Computed values

Hf2In2O7 (C2/m, monoclinic) was studied in DFT-PBE, where its formation energy per atom equals -2.5 eV atom⁻¹.

Sb4Se3TeS2 (Cm) was studied in DFT-HSE06, where its calculated energy band gap equals 0.4 eV.

Within DFT-PBE, BiMgCs (P4/nmm, tetragonal) is found to have a calculated minimum direct energy gap of 0.52 eV.

Within DFT-r2SCAN, alpha-SnSe (Pnma, orthorhombic) is found to have an atomic volume of 28 Å³/atom. Experiment gives SnSe (Fm-3m) a volume of 27.27 Å³/atom (diffraction).

A sheet of In2TeSe (Cm, monoclinic) (number of layers: 2) was studied in PBE+D3(BJ), where its energy of cleavage equals 0.3 J/m^2.

InZn2LiSe4 (P-42m, tetragonal) was studied in G0W0 with the Wannier-Mott model (from r²SCAN), where its G0W0-BSE energy of the first direct exciton equals 2.55 eV.

Na2TiS3 (C2/m) was studied in r²SCAN+rVV10, where its magnetization M equals 0.0 μ_B/atom.

Within r²SCAN+rVV10, La6Si3Te14 (P3, trigonal) is found to have an atomic volume of 32 Å³/atom.

Within DFT-PBE, RuPu3 (Pnma, orthorhombic) is found to have a mass per unit volume of 13.89 g/cm³, an energy relative to competing phases of 91 meV/atom, a cohesion energy of 4.20 eV atom⁻¹ and a total density of states (TDOS) at EF of 4.43 per eV per atom.

Within r²SCAN+rVV10, CuFe2S6 (P21212) is found to have a formation energy per atom of -0.4 eV atom⁻¹.

Within DFT-PBEsol, AlGa2N3 (P3m1, trigonal) is found to have a cell parameter a of 3.152 angstrom, a unit cell dimension c of 7.719 angstrom, a mass per unit volume of 5.212 g/cm³, an average nearest-neighbor distance of 1.918 angstrom, a minimum first-shell coordination distance d_min of Al of 1.889 angstrom and a largest Al–ligand distance in the first coordination shell of 1.914 angstrom.

Within DFT-r2SCAN, TiWRuC (P-6m2) (on the lattice of TiWAlC) is found to have an average nearest-neighbor distance of 2.297 angstrom and an avg. NN distance at the Ru site (12 neighbors) of 2.889 angstrom.

Within DFT (LDA), NaCl-type MgSe (remark: without LO-TO splitting) is found to have an ω_max(Γ) of 197 1/cm.

Within DFT-HSE06, PtSeS (Pc, monoclinic) is found to have a calculated minimum direct energy gap of 2.23 eV.

Within DFT-r2SCAN, Y2N (R-3m, rhombohedral) is found to have a mass per unit volume of 5.02 g/cm³, an energy relative to competing phases of 78 meV/atom, a cohesion energy of 5.57 eV atom⁻¹ and a total density of states (TDOS) at EF of 0.34 per eV per atom.

Within r²SCANh, TiLi2TeO6 (R3, rhombohedral) is found to have an atomic volume of 10 Å³/atom.

Within DFT-r2SCAN, BeU2N (Cmcm, orthorhombic) is found to have an atomic volume of 16 Å³/atom.

Within PBE0@PBE, MgZnSSe (P3m1) (-0.5% biaxial strain in the (0001) plane) is found to have a calculated lowest direct band-gap energy E_dir of 3.479 eV.

Within PBEsol0, Pb2SnS2Te (I4mm) is found to have a calculated energy band gap of 1.9 eV.

stishovite (SiO2) (P42/mnm) (at 5 GPa) was studied in PET-MAD-S 1.6 (machine-learned potential), where its isotropic average of the lattice thermal conductivity tensor at 300 K equals 87.19 W/m·K, its basal-plane (⊥ c) lattice thermal conductivity at T = 300 K equals 70.53 W/m·K, its phonon thermal conductivity along the c-axis at 300 K equals 120.5 W/m·K and its orientation-averaged phonon thermal conductivity at 300 K for isotopically pure material equals 89.22 W/m·K. As measured, SiO2 (P42/mnm) at ambient pressure has a thermal conductivity of 80 W/(m K) (single crystal, 295 K, time-domain thermoreflectance).

Within r²SCAN+rVV10, Rb2(N3)I (P4/mbm) is found to have an atomic volume of 26 Å³/atom.

Within DFT-PBE, V4LiNa3O12 (C2, monoclinic) (remark: doubtful: the cell and its end members may not have kept one structure) is found to have a NaVO3–LiVO3 mixing energy (C2/c endmembers as reference) of 3.262 meV/atom.

Within DFT-r2SCAN, larnite (Ca2SiO4) is found to have a mass per unit volume of 3.33 g/cm³, an energy relative to competing phases of 14 meV/atom and a cohesion energy of 6.20 eV atom⁻¹. Experiment gives it a density of 3.28 g/cm³ (β, 293 K).

Ta3Tc3BP2 (P-62m) was studied in DFT-r2SCAN, where its mass per unit volume equals 12.34 g/cm³, its energy relative to competing phases equals 33 meV/atom, its cohesion energy equals 6.88 eV atom⁻¹ and its total density of states (TDOS) at EF equals 0.37 per eV per atom.

SbAuPdSn (P3m1) was studied in SevenNet-l3i5 (machine-learned potential), where its bulk modulus B equals 86 GPa.

MgCa7N (F-43m, cubic) was studied in r²SCAN+rVV10, where its formation energy per atom equals -0.3 eV atom⁻¹.

GaN was studied in PET-OMAD-S (machine-learned potential), where its bulk modulus B equals 182 GPa. Measurements on it find a bulk modulus of 210 GPa (wurtzite, 300 K, adiabatic, from the measured elastic constants).

Pt3Ce2Ge5 (Ibam, orthorhombic) was studied in DFT-r2SCAN (remark: the magnetic order is undecided), where its max. atomic moment equals 0.98 μB, its spontaneous magnetization equals 0.00 T, its magnitude of the spin polarization at the Fermi level equals 0.0 % and its min(E_non-FM) − EFM equals -3 meV per magnetic atom.

Within PBE+D3(BJ), a sheet of IrAsI (P3m1) (1 layer) is found to have an energy of cleavage of 0.8 J/m^2.

Within DFT-r2SCAN, Cd2PtSr (Cmcm, orthorhombic) is found to have an atomic volume of 24 Å³/atom.

BeZn2P2 (P42/nmc) (temperature: 300) was studied in PET-MAD, anharmonic (SCPH), at 300 K, on a structure that the potential relaxed and DFT didn't, where its SCPH atomic volume at 300 K using a machine learning interatomic potential equals 16.35 Å³/atom.

Within r²SCAN+U, MoVCrO6 (P42nm, tetragonal) is found to have an atomic volume of 10 Å³/atom.